- tetragonal ScMgSi [I4/mmm]: DFT (r2SCAN) bulk resistivity times mean free path along the axis where the product is largest 64.0 ×10⁻¹⁶ Ω m²
- hexagonal Y10IrAl3 [P63/mmc]: DFT (r2SCAN) C11 74.4 GPa, C12 42.8 GPa, C13 42.4 GPa, C33 99.5 GPa, C44 30.5 GPa
- Aurivillius-phase BaBi2Ta2O9 [I4/mmm]: HSEsol cell volume per atom 13.3 Å³ per atom [observed: volume 14.09 Å³/atom (diffraction)]
- orthorhombic TiSn7O16 [Immm], Sn antisite on the Ti site, at the allowed chemical potentials that minimize its formation energy: r2SCAN with HSE06 band edges (remark: Its formation energy is below zero at every Fermi level, so either the crystal takes up this defect in bulk, or a competing phase that would limit it isn't listed) energy of formation for net charge 0 with the electron chemical potential at the VBM -0.29 eV
- orthorhombic KHg2(SO3)Cl3 [Cmc21]: r2SCAN+rVV10 C11 29.2 GPa, C12 10.9 GPa, C13 10.1 GPa, C22 32.6 GPa, C23 18.6 GPa, C33 31.8 GPa
- Ca3Hf2TaN6 [C2/m]: DFT (r2SCAN) (remark: metallic, and in good metals electrons carry most of the heat) K/G 1.30, longitudinal wave speed c_L 6.91 km/s, shear sound velocity 4.26 km/s, average sound velocity 4.70 km/s, θ_Debye 601 K, minimum lattice thermal conductivity 1.6 W/m·K
- rhombohedral Cs2Rb2CdP2 [R-3m]: SCAN cell volume per atom 42.9 Å³ per atom
- tetragonal Nb3Cr2Ru [P4/mmm]: DFT (r2SCAN) magnetization M 0.13 μB per atom
- Cu2HgSnTe3S [I-42m], random alloy: r2SCAN+rVV10 mean nearest-neighbour Cu–Te distance 2.58 Å, mean nearest-neighbour Cu–S distance 2.29 Å, mean nearest-neighbour Hg–Te distance 2.81 Å, mean nearest-neighbour Hg–S distance 2.64 Å, mean nearest-neighbour Sn–Te distance 2.78 Å, mean nearest-neighbour Sn–S distance 2.50 Å
- orthorhombic LaTiN2 [Pmmn]: DFT (r2SCAN) C44 94.7 GPa, C55 46.5 GPa, C66 124 GPa
- Al2Sn(BO3)2F2 [I41/amd]: DFT (r2SCAN) average volume of aluminum atoms by Bader partitioning 3.1 Å^3, average volume of tin atoms by Bader partitioning 29.6 Å^3, average volume of boron atoms by Bader partitioning 1.6 Å^3, average volume of oxygen atoms by Bader partitioning 14.5 Å^3, average volume of fluorine atoms by Bader partitioning 14.4 Å^3
- rhombohedral MgPt(BO3)2 [R-3], temp. 600 K: DFT (r2SCAN) 3rd-order/2nd-order force ratio in percent for thermal displacements with classical statistics 17, four-phonon scattering as a percentage of all scattering of heat-carrying phonons 8, wave-like tunneling share of κ_L in percent 3
- monoclinic Mg2NiZn2 [C2/c]: DFT (r2SCAN) electric field gradient (EFG) V_zz at magnesium nuclei 0.54 ×10²¹ V/m², Mg quadrupolar asymmetry parameter η_Q 0.56, Mg quadrupolar coupling constant C_Q (absolute value) 2.60 MHz, highest ν_NQR(Mg) 0.739 MHz, electric field gradient (EFG) V_zz at nickel nuclei 0.96 ×10²¹ V/m², Ni quadrupolar asymmetry parameter η_Q 0.75
- tetragonal K2RaTa2O7 [I4/mmm]: DFT (r2SCAN) in-plane (ab) hole effective mass 1.5 m0
- tetragonal BaSrCa2Zn [P4/mmm]: DFT-PBEsol lowest zone-centre optic mode frequency (negative when imaginary) 21.58 cm-1, ρ_ph(300 K) in the ab plane 94.59 μΩ cm, c-axis resistivity due to electron-phonon scattering at room temperature 91.53 μΩ cm, λ 0.500, mean free path l_e of conduction electrons at room temperature 2.798 nm
- monoclinic C16H9N3O2 [Cc]: r2SCAN+rVV10 electron effective mass m_n* (density of states) 4.1 m0, electron effective density of states (Nc) at room temperature 2.1e+20 per cm³, energy offset of the second conduction band from the first 0.23 eV, hole effective mass m_h* 18 m0, hole DOS effective mass 12 m0, effective density of states at the valence band edge at room temperature 9.9e+20 per cm³